First-principles data

## Ba2VO4 (space group I4/mmm), (100) biaxial strain, ε = +1%
hybrid DFT (HSE06) results
lowest optical phonon frequency at Γ (imaginary shown as negative): -141.4 cm^-1

## PbGeAs2 (space group I-42d)
DFT (PBEsol) results
remark: doubtful: differences from other cells or methods may come from unequal k-meshes, smearings or other settings
lowest optical phonon frequency at Γ (imaginary shown as negative): 29.98 cm^-1

## GaAl2B2N5 (space group Cm), +1.8% shear strain between [001] and [010]
PET-MAD-S 1.6 (machine-learned potential) results
lowest optical phonon frequency at Γ (imaginary shown as negative): 181.2 cm^-1

## InAl4As4Sb (space group I-4m2)
GFN1-xTB (tight binding) results
lowest optical phonon frequency at Γ (imaginary shown as negative): -38.21 cm^-1

## ordered Ge0.75Sn0.25Se0.25Te0.75 (space group P4/mmm)
PET-OMAD-S (machine-learned potential) results
lowest optical phonon frequency at Γ (imaginary shown as negative): -106.6 cm^-1

## Ti4Co3Cu (space group Pmmm), +1.5% shear strain between [100] and [010]
DFT (PBEsol) results
lowest optical phonon frequency at Γ (imaginary shown as negative): -42.62 cm^-1

## TiMo2Si2C5 (space group R3m), (0001) biaxial strain, ε = -2%
DFT (r2SCAN) results
lowest optical phonon frequency at Γ (imaginary shown as negative): 42.85 cm^-1

## Pb2CdI6 (space group P-31m), 1.5 GPa
CHGNet 0.3.0+D3(BJ) (machine-learned potential) results
remark: doubtful: it relaxed to a cell whose proportions differ from the given one's by over 8%
lowest optical phonon frequency at Γ (imaginary shown as negative): 15.58 cm^-1

## Pt2S3Te (space group P3m1), +3% biaxial strain in the (0001) plane
r²SCAN+D3(BJ) results
lowest optical phonon frequency at Γ (imaginary shown as negative): 39.77 cm^-1

## Ta3MoCo2 (space group Fmm2)
PET-OMat-S (machine-learned potential) results
lowest optical phonon frequency at Γ (imaginary shown as negative): 103.3 cm^-1

## rutile GeO2 (space group P42/mnm), +1.8% shear strain between [001] and [100]
DFT (r2SCAN) results
remark: doubtful: the cell may not be fully relaxed
lowest optical phonon frequency at Γ (imaginary shown as negative): 166.6 cm^-1
mean electronic dielectric constant ε∞: 4.010
measured: unstrained GeO2 (P42/mnm): electronic permittivity 4.1 (in the basal plane)

## La2Ni2Al (space group Immm)
DFT (PBEsol) results
lowest optical phonon frequency at Γ (imaginary shown as negative): 84.24 cm^-1

## MgS2 (space group Pa-3), (001) biaxial strain, ε = -1%
DFT (PBEsol) results
lowest optical phonon frequency at Γ (imaginary shown as negative): 112.2 cm^-1
lattice thermal conductivity at 300 K, averaged over x, y and z: 10.24 W/m-K
average κL at 300 K (isotopically pure): 10.44 W/m-K

## cubic perovskite BaMoO3 (space group Pm-3m)
PET-OMAD-S (machine-learned potential) results
lowest optical phonon frequency at Γ (imaginary shown as negative): 138.5 cm^-1

## Cu4InSn2Sb (space group I4/mmm)
PET-OMat-S (machine-learned potential) results
lowest optical phonon frequency at Γ (imaginary shown as negative): -69.83 cm^-1

## SnW4S3Se7 (space group P3m1), cell parameters taken from SnPt4S3Se7
r²SCAN+rVV10 results
lowest optical phonon frequency at Γ (imaginary shown as negative): 21.24 cm^-1

## ordered In0.5Al0.5Sb (space group P-4m2), (001) biaxial strain, ε = +1.6%
hybrid DFT (HSE06) results
lowest optical phonon frequency at Γ (imaginary shown as negative): 42.53 cm^-1

## CsKAuBi (space group Ama2)
DFT (r2SCAN) results
lowest optical phonon frequency at Γ (imaginary shown as negative): 28.28 cm^-1

## ordered Ta0.25Nb0.75Mo (space group Pmmm), uniaxial strain ∥ [010]: +1.6%, transverse dimensions constant
hybrid DFT (HSE06) results
lowest optical phonon frequency at Γ (imaginary shown as negative): 92.33 cm^-1

## magnesium metagermanate (space group P21/m)
r²SCAN+D3(BJ) results
lowest optical phonon frequency at Γ (imaginary shown as negative): 89.14 cm^-1

## fluorite-type strontium chloride
PET-OMAD-S+D3(BJ) (machine-learned potential) results
lowest optical phonon frequency at Γ (imaginary shown as negative): 153.0 cm^-1

## LiIn2AsS2 (space group I-4m2)
PET-OMat-S (machine-learned potential) results
lowest optical phonon frequency at Γ (imaginary shown as negative): 50.12 cm^-1
lattice thermal conductivity at 300 K, averaged over x, y and z: 10.16 W/m-K
κL perpendicular to c at 300 K: 12.82 W/m-K
average κL at 300 K (isotopically pure): 10.21 W/m-K

## MgScCu4 (space group F-43m), uniaxial [111] strain of -1%
DFT (PBEsol) results
lowest optical phonon frequency at Γ (imaginary shown as negative): 116.8 cm^-1

## AlSiS3 (space group P-31m)
rVV10 results
lowest optical phonon frequency at Γ (imaginary shown as negative): 134.5 cm^-1

## alumina (space group P63/mmc)
hybrid DFT (HSE06) results
lowest optical phonon frequency at Γ (imaginary shown as negative): 158.9 cm^-1

## AgCu5 (space group P4/mmm)
WC results
lowest optical phonon frequency at Γ (imaginary shown as negative): 91.10 cm^-1

## Sc2RuIn (space group P4/mmm)
DFT (PBEsol) results
lowest optical phonon frequency at Γ (imaginary shown as negative): 109.0 cm^-1

## Ag3TaS2Te2 (space group C2), cell parameters taken from Ag3BiS2Te2
DFT (PBEsol) results
lowest optical phonon frequency at Γ (imaginary shown as negative): 32.26 cm^-1

## La2PdNiSb2 (space group P-6m2)
PET-OMat-S (machine-learned potential) results
lowest optical phonon frequency at Γ (imaginary shown as negative): -38.97 cm^-1

## ZnAlBS4 (space group I-4)
DFT (r2SCAN) results
lowest optical phonon frequency at Γ (imaginary shown as negative): 125.5 cm^-1
mean electronic dielectric constant ε∞: 5.151
static refractive index n(0) averaged over directions: 2.269
birefringence Δn (ne − no): 0.007

## CS14 (space group R-3m), 4.5 GPa
HSE06+D3(BJ) results
lowest optical phonon frequency at Γ (imaginary shown as negative): 37.76 cm^-1

## NaCaBi (space group F-43m)
PET-OMat-S+D3(BJ) (machine-learned potential) results
lowest optical phonon frequency at Γ (imaginary shown as negative): 142.2 cm^-1